Calculated properties

Task: estimate the r2SCAN meta-GGA result for orthorhombic MgCr6Ge6 (Amm2).
Answer: V/N 15.4 Å³ per atom

Task: estimate the r2SCAN meta-GGA result for orthorhombic Hf3Ti2Cu3 (Immm).
Answer: V/N 16.9 Å³ per atom

Task: estimate the r2SCAN meta-GGA result for Ca4Ga2Al (R-3m).
Answer: V/N 27.8 Å³ per atom

Q: What does BEEF-vdW give for Hf3PdCoAuAl3 (P-6)?
A: The V/N is 17.3 Å³ per atom.

Q: What does LAK give for tetragonal SrNb2Si2C (P4/mmm)?
A: The V/N is 18.4 Å³ per atom.

As measured, unstrained CeIr3 (R-3m) has a volume of 17.65 Å³/atom (diffraction).
Q: What does PET-OMat-S (machine-learned potential) give for rhombohedral CeIr3 (R-3m) (uniaxially strained by -0.8% along [11-20])?
A: The V/N is 18.0 Å³ per atom.

Q: What does r2SCAN meta-GGA give for orthorhombic Ni2H (Pnnm)?
A: The V/N is 7.7 Å³ per atom.

Task: estimate the r2SCAN meta-GGA result for tetragonal SrIrAgGe (P4/nmm).
Answer: V/N 22.9 Å³ per atom

Q: What does r2SCAN meta-GGA give for tetragonal La2ZrIr4Ga3 (P-4m2)?
A: The V/N is 19.8 Å³ per atom.

Q: What does r2SCAN meta-GGA give for monoclinic CoPdAs4 (P2/m)?
A: The V/N is 17.1 Å³ per atom.

Task: estimate the HSE06+D3 result for C2H4Sb4 (Cc).
Answer: V/N 20.3 Å³ per atom

Q: What does TM give for LuAu2Si2 (I4/mmm)?
A: The V/N is 17.5 Å³ per atom.

Q: What does HSE06 hybrid DFT give for orthorhombic CoNiAl2 (Pmc2_1) (remark: doubtful: it relaxed to a cell whose proportions differ from the given one's by over 8%)?
A: The V/N is 11.7 Å³ per atom.

Task: estimate the r2SCAN+rVV10 result for K7P3 (R-3m).
Answer: V/N 31.8 Å³ per atom

Task: estimate the r2SCAN meta-GGA result for tetragonal Sc5Ag4Ga (P4/mmm).
Answer: V/N 19.7 Å³ per atom

Task: estimate the r2SCAN meta-GGA result for monoclinic Pd6ZnAl3 (P2_1/m).
Answer: V/N 14.3 Å³ per atom

Task: estimate the SG4 result for CaCuSbTe3 (P21/m).
Answer: V/N 27.9 Å³ per atom

In experiments on SiC (R3m) at ambient pressure, the volume is 10.35 Å³/atom (diffraction).
Task: estimate the r2SCAN+D3(BJ) result for orthorhombic silicon carbide (SiC) (Cmmm) (under an applied pressure of 6 GPa).
Answer: V/N 13.6 Å³ per atom

Task: estimate the r2SCAN meta-GGA result for TiNiPd3 (C2/m).
Answer: V/N 14.1 Å³ per atom

Task: estimate the r2SCAN+rVV10 result for CuSbS3 (P21/c).
Answer: V/N 23.0 Å³ per atom

Task: estimate the SevenNet-0 (machine-learned potential) result for hexagonal zirconium monoarsenide (ZrAs) (P6_3/mmc) (atoms initially in the NiAs-type arrangement).
Answer: V/N 20.8 Å³ per atom

Q: What does r2SCAN+rVV10 give for monoclinic Hf2ZrSnS8 (C2/m)?
A: The V/N is 22.8 Å³ per atom.

Task: estimate the r2SCAN meta-GGA result for orthorhombic NaBaFe4As4 (Cmmm).
Answer: V/N 20.6 Å³ per atom

Q: What does HSE06 hybrid DFT give for cubic LaY3O6 (Ia-3)?
A: The V/N is 15.7 Å³ per atom.